Simulation summary

Within HSE06, KTa(BO3)2 (R-3) is found to have a computed band gap of 5.2 eV. B2 CoAl (Pm-3m) was studied in PW91, where its density of states within about 0.2 eV of the Fermi level equals 0.408 states/eV per atom and its mean Fermi velocity equals 3.263 10⁵ m/s. niobium diphosphide (NbP2) (P6/mmm) was studied in r2SCAN, where its volume equals 15 Å³/atom. Within r2SCAN, TlLaF6 (C2) is found to have a magnetic moment of 0.0 μB/atom. Within r2SCAN, NaLiZn2N2 (R-3m) is found to have a formation energy of -0.2 eV/atom. Within r2SCAN, AcZrN2 (P4/nmm) is found to have a volume of 17 Å³/atom. Within r2SCAN, AgTe2 (Pa-3) is found to have a magnetic moment of 0.0 μB/atom. cesium hexafluoroaurate (CsAuF6) (R-3m) was studied in DD-r2SCANH with spin-orbit coupling, where its computed band gap equals 7.5 eV. HfSiTe4 (Cmc2_1) was studied in derived from a calculation of effective masses (r2SCAN on HSE06+D3's structure, without spin-orbit coupling), where its mean hole mass within the layers in r2SCAN equals 0.60 mₑ. CuTlSe2 (I-42d) was studied in PBEsol, where its elastic constant C44 equals 27.36 GPa, its Poisson's ratio (Hill average) equals 0.349, its longitudinal speed of sound in a polycrystal equals 3.409 km/s, its transverse speed of sound in a polycrystal equals 1.641 km/s and its elastic Debye temperature equals 187.5 K. SnO2 (P42/nmc) was studied in r2SCAN0, where its computed smallest direct gap equals 3.841 eV. When SnO2 (P42/mnm) is measured, the band gap is 3.6 eV (300 K, optical). An atomically thin sheet of HfZrS2Se2 (biaxially strained in plane by -2%) was studied in HSE03, where its computed smallest direct gap equals 0.971 eV.